First-principles data

zinc-blende cadmium telluride, under biaxial strain of -1.5% in the (001) plane
functional: DFT-PBEsol
remark: without LO-TO splitting
top optical phonon: 147 cm-1
experiment: unstrained CdTe (F-43m): highest zone-centre phonon = 141 cm⁻¹ (Raman scattering)

α-copper gallium oxide, +3.6% strain along the [0001] axis, no transverse cell relaxation
functional: DFT (LDA)
remark: doubtful
hole mass (harmonic mean over directions): 0.992 m_e

LiCd4Bi3 (space group R-3m)
functional: DFT-r2SCAN
net moment: 0.00 μB/atom

O5SeSn (space group Pnma)
functional: DFT-PBE
remark: doubtful
calculated band gap: 0.00 eV